MoLi6N4 (P4_2/nmc) / r²SCAN / crystallographic density Dx: 3.00 g cm⁻³ / energy above the convex hull of competing phases: -220 meV atom⁻¹ / cohesive energy Ec: 3.98 eV per atom
TiPdGe (F-43m) / PET-OMat-S+D3(BJ) (machine-learned potential) / min. optical phonon freq. at Γ (imag. as negative): 214.6 cm^-1 / direction-averaged lattice contribution to the thermal conductivity at 300 K: 27.70 W/(m K) / κl,avg (300 K, no isotope scattering): 29.65 W/(m K)
layered CoLiO2, (0001) biaxial strain, ε = -1.2% / GGA-PBEsol / min. optical phonon freq. at Γ (imag. as negative): 257.3 cm^-1 / direction-averaged lattice contribution to the thermal conductivity at 300 K: 33.43 W/(m K) / κL perpendicular to c at 300 K: 45.59 W/(m K) / κL along the c axis at 300 K: 9.114 W/(m K) / κl,avg (300 K, no isotope scattering): 34.10 W/(m K); vs lab value: unstrained CoLiO2 (R-3m): thermal conductivity = 4 W/(m K) (polycrystal, 280 K, steady-state)
Ti2SnBa3O9 (P4/mmm), under 15 GPa pressure / r²SCAN / electron effective mass: 0.65 m0
B3As2Bi (P3m1), using the B3As2Sb cell parameters / revPBE / calculated bandgap: 0.2 eV
cubic As4O6 / HSE / calculated direct gap Eg^dir: 5.47 eV; vs lab value: band gap = 4.0 eV (senarmontite type)
cubic diamond (C), -0.8% axial strain in the [001] direction / GFN1-xTB (tight binding) / electron effective mass: 0.37 m0; vs lab value: unstrained C (diamond, Fd-3m): electron mass = 0.386 m_e (single crystal, conductivity, time-resolved cyclotron resonance)
K2HgSnSe4 (I-42m) / a Pourbaix diagram (r2SCAN+rVV10, with tabulated energies of ions and oxides) / maximum fraction of atoms other than O and H dissolved or released as gas at pH 7 between −0.7 and 0.7 V: 88 % / volume of O-bearing solid corrosion products normalised to the parent volume where the parent is least stable in the −0.7 to 0.7 V window at pH 7: 0.2 / max. ΔG_pbx (pH 7, −0.7 to 0.7 V): 0.70 eV per atom
K14Co8O23 (Cm) / r2SCAN+U / E_form: -1.4 eV per atom
wurtzite BP / PET-OMat-S (machine-learned potential) / E_form: -0.4 eV per atom; vs lab value: BP (cubic, F-43m): formation enthalpy = -27.6 kcal/mol (298 K)
delafossite RhAgO2 / GGA-PBEsol / min. optical phonon freq. at Γ (imag. as negative): 90.27 cm^-1
TaIr (Cmcm) / GGA-PBE / net magnetization: 0.0 Bohr magnetons per atom